Crystal	Space group	Functional	Electron effective mass [mₑ]	experiment
Y2Se3Br	C2/m	r2SCAN	0.58	-
wurtzite InP	-	PBEsol	0.05	InP (P63mc): electron mass 0.078 m_e (nanostructure, along c, magneto-photoluminescence up to 29 T)